Computed values

formula  symmetry  system  experimental value  functional  remark  result
β-Cu2HgI4  -  -  -  HSE06  -  lowest q = 0 optical phonon frequency ν_opt (minus sign if imaginary) 38.80 1/cm
TiCoSi  P-62m  +2.4% uniaxial strain along [11-20], other dimensions held  -  PET-MAD-S 1.6 (machine-learned potential)  -  lowest q = 0 optical phonon frequency ν_opt (minus sign if imaginary) 68.01 1/cm
ZnGa2SeSTe2  P1  -2% biaxial strain in the (100) plane  -  r²SCAN  -  lowest q = 0 optical phonon frequency ν_opt (minus sign if imaginary) 70.22 1/cm; mean high-frequency relative permittivity 7.724; direction-averaged n(0) 2.779
B2 IrAl  Pm-3m  +2.25% biaxial strain in the (110) plane, other dimensions held  -  PBEsol  -  lowest q = 0 optical phonon frequency ν_opt (minus sign if imaginary) 243.8 1/cm
Na2GeN2  I4/mmm  (100)-plane biaxial strain: -1.5%  -  HSEsol  -  lowest q = 0 optical phonon frequency ν_opt (minus sign if imaginary) 80.60 1/cm
2H-AlN  -  -  thermal conductivity = 170 W/(m K) (manufacturer's data), thermal conductivity = 285 W/(m K) (295 K), thermal conductivity = 285 W/(m K) (300 K)  r²SCAN  -  lowest q = 0 optical phonon frequency ν_opt (minus sign if imaginary) 249.4 1/cm; mean κ_lat (T = 300 K) 334.3 W/(m·K); κ_ph(300 K) perpendicular to the c axis 346.7 W/(m·K); lattice thermal conductivity parallel to c (300 K) 309.5 W/(m·K); direction-averaged lattice contribution to the thermal conductivity at room temperature with every element isotopically pure 334.7 W/(m·K)
Cu3Sn  P63/mmc  +1.5% biaxial strain in the (11-20) plane  -  r²SCAN  -  lowest q = 0 optical phonon frequency ν_opt (minus sign if imaginary) 86.67 1/cm
Mn2InSbO6  R3  -  -  PET-OMat-S (machine-learned potential)  not the ground state  lowest q = 0 optical phonon frequency ν_opt (minus sign if imaginary) 130.5 1/cm
VCo2Zn  P4/mmm  -  -  PET-OMat-S (machine-learned potential)  -  lowest q = 0 optical phonon frequency ν_opt (minus sign if imaginary) 168.4 1/cm
ScGaAl  P-6m2  -  -  PBEsol  -  lowest q = 0 optical phonon frequency ν_opt (minus sign if imaginary) 97.89 1/cm; phonon-limited basal-plane resistivity at room temperature 23.49 μΩ cm; phonon-limited electrical resistivity ρ_c at room temperature 16.01 μΩ cm; electron-phonon coupling parameter 0.311; 300 K electron mean free path 8.615 nm
Si3As4  P-43m  -1.5% strain applied along the [111] axis  -  PET-MAD-S 1.6 (machine-learned potential)  -  lowest q = 0 optical phonon frequency ν_opt (minus sign if imaginary) 96.77 1/cm
Sc2Rh4TlAl  P4/mmm  -  -  MACE-MPA-0 (machine-learned potential)  -  lowest q = 0 optical phonon frequency ν_opt (minus sign if imaginary) 105.3 1/cm
RhNiHg2  P4/mmm  lattice fixed to that of RhNiZn2  -  r²SCAN  -  lowest q = 0 optical phonon frequency ν_opt (minus sign if imaginary) 78.28 1/cm
Sc3FeO  Pm-3m  (111)-plane biaxial strain: -1.5%  -  PET-OMat-S (machine-learned potential)  -  lowest q = 0 optical phonon frequency ν_opt (minus sign if imaginary) 132.8 1/cm
CsScGeBr6  P312  -  -  PBEsol  -  lowest q = 0 optical phonon frequency ν_opt (minus sign if imaginary) 22.04 1/cm; mean high-frequency relative permittivity 3.679; direction-averaged n(0) 1.918; optical birefringence (extraordinary minus ordinary) -0.307
BaPt3Ni2  P6/mmm  -  -  HSE06  -  lowest q = 0 optical phonon frequency ν_opt (minus sign if imaginary) 82.28 1/cm
Cd3HgS2Se2  R3m  -  -  HSE06  -  lowest q = 0 optical phonon frequency ν_opt (minus sign if imaginary) 25.81 1/cm
VIr5  Cmmm  -  -  PBEsol  -  lowest q = 0 optical phonon frequency ν_opt (minus sign if imaginary) 114.4 1/cm
Cu4GaAl3  P4/mmm  -  -  PBEsol  -  lowest q = 0 optical phonon frequency ν_opt (minus sign if imaginary) -95.30 1/cm
K5CuO4  C2/m  -  -  r2SCAN+D3(BJ)  -  lowest q = 0 optical phonon frequency ν_opt (minus sign if imaginary) -47.69 1/cm; mean high-frequency relative permittivity 3.397; direction-averaged n(0) 1.843
C4H8N10O8  P-1  -  -  r2SCAN+D3(BJ)  -  lowest q = 0 optical phonon frequency ν_opt (minus sign if imaginary) 52.57 1/cm
Hf4O  Pm-3m  -  -  HSE06  -  lowest q = 0 optical phonon frequency ν_opt (minus sign if imaginary) 97.43 1/cm
FrLiHgS2  I-4m2  sheared by +1.5% between the [110] and [001] axes  -  r²SCAN  -  lowest q = 0 optical phonon frequency ν_opt (minus sign if imaginary) 38.92 1/cm; mean high-frequency relative permittivity 5.160; direction-averaged n(0) 2.272
white tin (Sn)  -  -  -  SevenNet-l3i5 (machine-learned potential)  -  lowest q = 0 optical phonon frequency ν_opt (minus sign if imaginary) 44.18 1/cm